Simulation summary

Q: What does r2SCAN+U give for FeGaRh2O6 (Pc)?
A: The rigidity modulus is 101 GPa and the Young's modulus is 266 GPa.

Q: What does r2SCAN+U give for CsNpVCl₆ (P312)?
A: The occupied V 3d band center relative to the valence band maximum is -0.89 eV, the electron occupation of the 3p subshell per chlorine atom is 5.5 and the occupied Cl 3p band center relative to the valence band maximum is -3.40 eV.

Q: What does optB88-vdW give for Cl (chlorine) (P2₁/c)?
A: The volume is 26.0 A^3/atom.
Measurements on Cl (Cmce) find a volume of 29.12 Å³/atom (160 K, diffraction).

Q: What does r2SCAN meta-GGA give for Zr₂W₂N₃ (C2/m) (under uniaxial strain of -1.6% in the [100] direction)?
A: The lattice parameter a is 10.63 angstrom, the cell length b is 3.101 angstrom, the unit cell dimension c is 5.494 angstrom, the crystal density is 11.42 g/cm3, the ⟨dNN⟩ is 2.173 angstrom and the distance from tungsten to the closest atom in its first coordination shell is 2.129 angstrom.

Q: What does DD-r2SCANH give for RaO2 (C2/m)?
A: The calculated band gap Eg is 5.55 eV.

Task: estimate the r2SCAN meta-GGA result for CePd₂Ga₃ (P6/mmm).
Answer: volume 17.9 A^3/atom
When it is measured, the volume is 17.88 Å³/atom (diffraction).

Q: What does r2SCAN meta-GGA give for V₅NiPd₄ (P4/mmm)?
A: The shortest V–Ni bond length is 2.55 angstrom, the nearest-neighbour Pd–Pd distance is 2.69 angstrom and the nearest-neighbour V–V distance is 2.69 angstrom.

Task: estimate the r2SCAN+rVV10 with HSE06 band edges result for cubic gadolinium titanate (100) on a rhombohedral tellurium trioxide (011̄2) substrate (remark: 4f levels left out).
Answer: VBM of the film relative to the substrate -0.381 eV and CBM of the film relative to the substrate 0.963 eV

Q: What does r2SCAN+rVV10 give for palladium(001) in contact with brookite-structured titanium dioxide (001) (remark: this method failed a lab check: a work of adhesion's change between two substrates)?
A: The separation work is 1.27 J/m2, the work of adhesion (capped at twice the metal surface energy) is 1.27 J/m2 and the contact angle θ is 113 deg.

Q: What does r2SCAN meta-GGA give for BaAg₅ (P6/mmm)?
A: The one-dimensional rms displacement of Ba atoms at 0 K is 0.044 angstrom and the one-dimensional rms displacement of Ag atoms at 0 K is 0.045 angstrom.

Task: estimate the r2SCAN meta-GGA result for ZrTi₃N₄ (Cmmm).
Answer: volume 10.2 A^3/atom

Q: What does TM give for Cd substituting for Ca in Ca2RhAgN (P4/mmm) (1 in 12)?
A: The density of states within about 0.4 eV of the Fermi energy is 0.392 states/eV per atom.